Computed values

According to PBEsol+DMFT, Hf2NbN in Cmmm has a Sommerfeld parameter γ of 5.036 mJ/(mol K²).

At the PBEsol+DMFT level, ScCdPd4 in F-43m (on the lattice of ScCdNi4) shows a Sommerfeld parameter γ of 4.104 mJ/(mol K²).

According to r²SCAN+rVV10, La₅Sn₂Te₂ in Cmce, No. 64 has a ΔE_hull of 31 meV/atom, a cohesive energy Ec of 4.97 eV atom⁻¹, a DOS at the Fermi level of 0.74 per eV per atom, a band-structure Sommerfeld coefficient γ_band of 15.75 mJ/(mol K²), a density ρ of 6.70 g/cc and a DFT+SOC formation energy of -1.294 eV atom⁻¹.

At the PBEsol+DMFT level, ZrSiNbN₃ in P3m1, No. 156 shows a Sommerfeld parameter γ of 4.236 mJ/(mol K²).

At the r2SCAN level, Ti₃Ga₂N in P4₁32, No. 213 shows a ΔE_hull of 44 meV/atom, a cohesive energy Ec of 5.10 eV atom⁻¹, a DOS at the Fermi level of 0.62 per eV per atom, a band-structure Sommerfeld coefficient γ_band of 8.76 mJ/(mol K²) and a density ρ of 6.18 g/cc.

According to r2SCAN, NbPd₁₄Ag in P4/mmm, No. 123 has a ΔE_hull of 27 meV/atom, a cohesive energy Ec of 4.32 eV atom⁻¹, a DOS at the Fermi level of 0.82 per eV per atom, a band-structure Sommerfeld coefficient γ_band of 30.9 mJ/(mol K²) and a density ρ of 11.58 g/cc.

At the PBEsol+DMFT level, Mn₃Ir in I4/mmm, No. 139 ((001) biaxial strain, ε = +1.2%) shows a Sommerfeld parameter γ of 38.280 mJ/(mol K²).

According to PET-MAD, harmonic, on a structure that the potential relaxed and DFT didn't, Zn₂MoO₅ in C2/m, No. 12 has an edge ratio ν_high/ν_low of the lowest-lying vibrational band gap predicted by an ML potential (1 for a gapless spectrum) of 1.13, a zero-point vibrational energy (ZPVE) from a machine-learning interatomic potential of 63.2 meV/atom and a MLIP vibrational entropy S_vib at 298 K of 192.0 J/(mol K).

At the PBEsol level, Sn3SiO8 in Cmmm shows a lowest optical-branch frequency at the BZ center (negative for an imaginary mode) of 118.3 cm-1, an average linear CTE at 300 K of 3.955 10⁻⁶/K, a Grüneisen constant γ at 300 K of 0.911, a heat capacity Cp at 300 K of 215.9 J/(mol K) and an entropy at 298.15 K of 192.8 J/(mol K).

According to PBEsol+DMFT, V₅Se₂S₂ in C2/m, No. 12 has a Sommerfeld parameter γ of 21.807 mJ/(mol K²).

According to r2SCAN, Au₂AgSn in Fm3̄m, No. 225 has a ΔE_hull of 78 meV/atom, a cohesive energy Ec of 3.27 eV atom⁻¹, a DOS at the Fermi level of 0.22 per eV per atom, a band-structure Sommerfeld coefficient γ_band of 2.04 mJ/(mol K²), a density ρ of 13.36 g/cc and a DFT+SOC formation energy of -0.012 eV atom⁻¹.

According to PBEsol+DMFT, the (110) surface of Rh2NiSn in Fm-3m (6.5 Å film) has a Sommerfeld parameter γ of 24.408 mJ/(mol K²).

At the r²SCAN+rVV10 level, Y₃BiSe in Pnma, No. 62 shows a ΔE_hull of 28 meV/atom, a cohesive energy Ec of 4.92 eV atom⁻¹, a DOS at the Fermi level of 0.48 per eV per atom, a band-structure Sommerfeld coefficient γ_band of 5.70 mJ/(mol K²), a density ρ of 6.73 g/cc and a DFT+SOC formation energy of -1.248 eV atom⁻¹.

At the PET-MAD, harmonic, on a structure that the potential relaxed and DFT didn't level, AlTiNS₂ in P3̄m1, No. 164 shows an edge ratio ν_high/ν_low of the lowest-lying vibrational band gap predicted by an ML potential (1 for a gapless spectrum) of 1, a zero-point vibrational energy (ZPVE) from a machine-learning interatomic potential of 62.6 meV/atom and a MLIP vibrational entropy S_vib at 298 K of 97.5 J/(mol K).

At the r²SCAN+rVV10 level, Ag2ScTe3 in P21/m shows a ΔE_hull of 92 meV/atom, a cohesive energy Ec of 3.56 eV atom⁻¹, a DOS at the Fermi level of 0.38 per eV per atom, a band-structure Sommerfeld coefficient γ_band of 5.40 mJ/(mol K²), a density ρ of 6.37 g/cc and a DFT+SOC formation energy of -0.550 eV atom⁻¹.

At the r2SCAN level, Mg₃TiPt₁₂ in P4/mmm, No. 123 shows a ΔE_hull of 3 meV/atom, a cohesive energy Ec of 5.60 eV atom⁻¹, a DOS at the Fermi level of 0.76 per eV per atom, a band-structure Sommerfeld coefficient γ_band of 28.8 mJ/(mol K²), a density ρ of 16.91 g/cc and a DFT+SOC formation energy of -0.694 eV atom⁻¹.

According to r²SCAN+rVV10, amorphous Zr₀.₃₂Ge₀.₀₅Te₀.₆₃O₂ (remark: a learned potential made the glass) has a lattice vibrational entropy at 300 K of 2.69 k_B per atom and a zero-point vibrational energy (ZPVE) of 64.6 meV/atom.

At the PET-MAD corrected by r²SCAN, by thermodynamic integration level, rock-salt TiN in Fm-3m shows a temperature of fusion (T_fus) of 3911 K, a heat of fusion by a potential corrected by DFT of 126.2 kJ/mol and a volume change on melting (DFT-corrected potential) of 25.1 %. As measured, TiN (Fm-3m) has a melting point of 2947 °C (in hydrogen).

According to PBEsol+DMFT, a 2D sheet of α-RuI₃ in R3̄, No. 148 (2L) has a Sommerfeld parameter γ of 14.812 mJ/(mol K²).

According to r2SCAN, MgSiN2 in P3m1 has a lowest optical-branch frequency at the BZ center (negative for an imaginary mode) of 219.5 cm-1, an average linear CTE at 300 K of 4.447 10⁻⁶/K, a linear thermal expansion coefficient perpendicular to the c axis at 300 K of 4.918 10⁻⁶/K, a CTE ∥ c at 300 K of 3.505 10⁻⁶/K, a Grüneisen constant γ at 300 K of 0.927 and a heat capacity Cp at 300 K of 62.40 J/(mol K). Experiment gives MgSiN2 (Pna21) a linear thermal expansion coefficient of 3.82 10⁻⁶/K (polycrystal, 300 K), a linear thermal expansion coefficient of 4 10⁻⁶/K (along c, 300 K, neutron powder diffraction) and a heat capacity of 61.72 J/(mol K) (polycrystal, 300 K, adiabatic calorimetry).

At the r²SCAN+U level, Suzuki phase Na₆MnCl₈ shows a phonon contribution to the entropy (T = 50 K) of 50 J/(mol K), a phonon contribution to the entropy (T = 100 K) of 178 J/(mol K), a phonon contribution to the entropy (T = 200 K) of 387 J/(mol K), a phonon contribution to the entropy (T = 298 K) of 526 J/(mol K), a phonon contribution to the entropy (T = 600 K) of 782 J/(mol K) and a phonon contribution to the entropy (T = 1000 K) of 970 J/(mol K).

At the r2SCAN level, Ti₃Ru₂Pt in P4/mmm, No. 123 shows a ΔE_hull of 73 meV/atom, a cohesive energy Ec of 6.21 eV atom⁻¹, a DOS at the Fermi level of 0.80 per eV per atom, a band-structure Sommerfeld coefficient γ_band of 11.28 mJ/(mol K²), a density ρ of 10.1 g/cc and a DFT+SOC formation energy of -0.820 eV atom⁻¹.

According to PBEsol+DMFT, Ti₄FeZn in P4/mmm, No. 123 has a Sommerfeld parameter γ of 10.350 mJ/(mol K²).

At the PBEsol+DMFT level, Y₂FeAu in P4/mmm, No. 123 ((001) biaxial strain, ε = +0.75%) shows a Sommerfeld parameter γ of 14.056 mJ/(mol K²).